DFT results

tetragonal BaMoO4 by DFT-r2SCAN => a-axis CTE at room temperature 5.8 10⁻⁶/K, coefficient of linear thermal expansion (CLTE) parallel to b at room temperature 5.8 10⁻⁶/K, c-axis CTE at room temperature 23.0 10⁻⁶/K [lab value: linear thermal expansion coefficient 8.53 10⁻⁶/K (powder, 298 to 1273 K, high-temperature X-ray diffraction)]
NbNi12Sn3 [P4/mmm] by DFT-r2SCAN => bare conduction-electron plasma energy E_p 2.03 eV, smallest principal Drude plasma energy ħω_p 1.25 eV, lowest plasmon energy ħω_pl 16.47 eV, Q_LSP (−ε′/ε″) at 633 nm 0.42, α_s (opaque sample) 36 %, daylight transmission at 10 nm thickness 22 %
Fe2Ga3(11-20) [P-3m1], terminated by Fe2Ga3 over Fe2Ga3 by DFT-r2SCAN => atom-projected moment m of the Fe atoms closest to the surface 2.67 Bohr magnetons
Rb2Li2HfTe4 [C222] by r²SCAN+rVV10 => electron effective mass along the a axis 0.70 m_e, conduction-band effective mass along c 1.3 m_e, electron effective mass along b 1.8 m_e
glassy SnInOx (Sn:In = 58:42) by DFT-r2SCAN (remark: a learned potential made the glass) => static relative permittivity 14.325
inverse perovskite Ca3SnO, at 1 GPa by r²SCAN+D3(BJ) => volume 21.7 Å³ per atom [lab value: Ca3SnO (Pm-3m) at ambient pressure: volume 22.59 Å³/atom (diffraction)]
MnGe2 [C2/m] by DFT-r2SCAN => Mn 3d electron count per atom (filled states) 5.8, occupied Mn 3d band centre relative to E_F -2.45 eV, Ge 4s electron count per atom (filled states) 1.5, occupied Ge 4s band centre relative to E_F -8.22 eV, Ge 4p electron count per atom (filled states) 2.7, occupied Ge 4p band centre relative to E_F -3.47 eV
ZnGaAlTe4 [I-4], hole-type charge carriers by r²SCAN with spin–orbit coupling => absolute Seebeck coefficient S(T = 300 K) at doping level N = 1e+18 cm⁻³ 484 μV K⁻¹, absolute Seebeck coefficient S(T = 300 K) at doping level N = 1e+19 cm⁻³ 289 μV K⁻¹, absolute Seebeck coefficient S(T = 300 K) at doping level N = 1e+20 cm⁻³ 119 μV K⁻¹, absolute Seebeck coefficient S(T = 300 K) at doping level N = 1e+21 cm⁻³ 37 μV K⁻¹